At the vdW-DF3-opt2 level, an Y₄Ga₂N(001) slab (I4/mmm) (film 22.3 angstroms in thickness) (remark: doubtful: it includes the strain energy of another functional's geometry) shows a specific surface energy of 0.85 J/m^2.

According to DFT (r2SCAN), KSrAsO₄·8H₂O (I4₁md) has a max. thickness-shear k² of 0.0 %, a maximum e31,f of 0.02 C m⁻² and a maximum energy harvesting figure of merit of 0.01 GPa.

At the SevenNet-0 (machine-learned potential) level, AgAl₄Si (I4₁/amd) shows a lowest optical-branch frequency at the BZ center (negative for an imaginary mode) of 42.46 cm-1.

At the r2SCAN+rVV10 level, K₃BaCoHf₄O₁₂ (P3m1) shows a net magnetic moment μ of 0.00 Bohr magnetons per atom.

At the revTPSS level, WTe2 (Pmn21) shows a unit-cell edge length a of 3.439 Å, a b lattice parameter of 6.254 Å and a c lattice constant of 14.706 Å. In the lab, it shows a = 3.496, b = 6.282, c = 14.073 Å (orthorhombic Td, earlier experimental lattice parameter, on the paper's own axes).

According to DFT (r2SCAN), YNi5Ge2 (Immm) has an ε2^inter(3 eV) of 8.8 and an ε2^inter(5 eV) of 6.8.

According to PET-OMat-S (machine-learned potential), CdHgZn₂S₄ (Ama2) has a heat of formation of -0.58 eV per atom.

At the DFT (r2SCAN) level, a half-Heusler MgPdSb(331) slab (F4̄3m) shows a specific surface energy of 0.96 J/m^2.